DFT results

Q: What does DFT-HSE06 give for C18H12F4MnN2O6 (space group P-1)?
A: The calculated min. direct gap is 2.87 eV.

Q: What does r2SCAN+rVV10 give for rhombohedral K3CeBi3S8 (space group R-3m)?
A: The calculated min. direct gap is 1.25 eV and the calculated electronic band gap Eg with SOC included is 1.14 eV.

Q: What does HSE06+D3 give for Tl2BaTe2 (space group R-3m)?
A: The calculated min. direct gap is 1.47 eV, the calculated electronic band gap Eg with SOC included is 0.71 eV, the density is 7.21 g/cm³ and the ΔE vs. competing phases is 64 meV/atom.

Task: estimate the DFT-HSE06 result for monoclinic Rb2NaTlCl4 (space group P2/m).
Answer: calculated min. direct gap 4.83 eV, calculated electronic band gap Eg with SOC included 4.51 eV and calculated lowest direct bandgap including spin-orbit interaction 4.65 eV

Q: What does GW (G0W0 from r2SCAN) give for tetragonal Sr2Zn3As2O2 (space group I4/mmm)?
A: The calculated min. direct gap is 1.77 eV, the quasiparticle residue at the top of the valence band is 0.78, the CBM quasiparticle weight Z is 0.80, the calculated electronic band gap Eg with SOC included is 1.62 eV and the calculated lowest direct bandgap including spin-orbit interaction is 1.68 eV.

Task: estimate the r2SCAN+D4 result for monoclinic gallium tribromide (GaBr3) (space group P2_1/c).
Answer: calculated min. direct gap 3.79 eV

Task: estimate the DFT-HSE06 result for triclinic CaAl2(CO3)2(OH)4·4H2O (space group P-1).
Answer: calculated min. direct gap 7.26 eV and calculated electronic band gap Eg with SOC included 7.26 eV

Q: What does DFT-r2SCAN give for BaCa2MgSi2O8 (space group P-3)?
A: The calculated min. direct gap is 6.12 eV.

Q: What does DFT-HSE06 give for monoclinic C12H11NO3 (space group Pc)?
A: The calculated min. direct gap is 4.44 eV and the calculated electronic band gap Eg with SOC included is 4.15 eV.

Q: What does DFT-HSE06 give for cubic Li3La3As4 (space group I-43d)?
A: The calculated min. direct gap is 0.80 eV and the calculated electronic band gap Eg with SOC included is 0.67 eV.

Task: estimate the DFT-HSE06 result for Mg3Ta6O11 (space group P-3m1).
Answer: calculated min. direct gap 1.72 eV, calculated electronic band gap Eg with SOC included 1.17 eV and calculated lowest direct bandgap including spin-orbit interaction 1.67 eV

Task: estimate the r2SCAN+rVV10 result for triclinic BiSi2Se6 (space group P-1).
Answer: calculated min. direct gap 1.45 eV

Task: estimate the r2SCAN+U result for NiCr2O6 (space group P-1).
Answer: calculated min. direct gap 1.44 eV

In experiments on CuAlSe2 (I-42d), the band gap is 2.67 eV (direct), the band gap is 2.65 eV and the density is 4.7 g/cm³ (chalcopyrite).
Task: estimate the B3LYP result for chalcopyrite copper aluminum diselenide (space group I-42d).
Answer: calculated min. direct gap 2.43 eV, calculated electronic band gap Eg with SOC included 2.39 eV, density 4.50 g/cm³ and ΔE vs. competing phases -72 meV/atom

Task: estimate the DFT-HSE06 result for tetragonal CsLi2Cd2Cl7 (space group I4/mmm).
Answer: calculated min. direct gap 4.38 eV and calculated electronic band gap Eg with SOC included 3.91 eV

Q: What does DFT-HSE06 give for triclinic C9H11NOS (space group P-1)?
A: The calculated min. direct gap is 4.38 eV and the calculated electronic band gap Eg with SOC included is 4.29 eV.

Task: estimate the DFT-HSE06 result for monoclinic LaCO (space group C2/m).
Answer: calculated min. direct gap 4.33 eV

Q: What does DFT-HSE06 give for weberite Na2MnGaF7?
A: The calculated min. direct gap is 4.65 eV.

Task: estimate the DFT-HSE06 result for trigonal Cs3BaCa2H9 (space group P-3m1).
Answer: calculated min. direct gap 3.76 eV and calculated electronic band gap Eg with SOC included 3.75 eV

Task: estimate the r2SCAN0 result for olivine-type cadmium orthogermanate (space group Pnma).
Answer: calculated min. direct gap 3.98 eV

When VOCl (Pmmn) is measured, the band gap is 2.0 eV and the band gap is 2.0 eV (bulk).
Q: What does GW (G0W0 from r2SCAN) give for orthorhombic vanadium(III) oxychloride (VOCl) (space group Pmmn)?
A: The calculated min. direct gap is 2.25 eV, the calculated electronic band gap Eg with SOC included is 2.18 eV, the quasiparticle residue at the top of the valence band is 0.69 and the CBM quasiparticle weight Z is 0.68.

Q: What does DFT-HSE06 give for cubic Ga4GeS4 (space group Pa-3)?
A: The calculated min. direct gap is 2.97 eV.

Task: estimate the DFT-HSE06 result for KSrNbSe4 (space group P21/m).
Answer: calculated min. direct gap 2.35 eV and calculated electronic band gap Eg with SOC included 2.34 eV

Task: estimate the DFT-HSE06 result for triclinic Lu5GaS9 (space group P-1).
Answer: calculated min. direct gap 2.81 eV and calculated electronic band gap Eg with SOC included 2.73 eV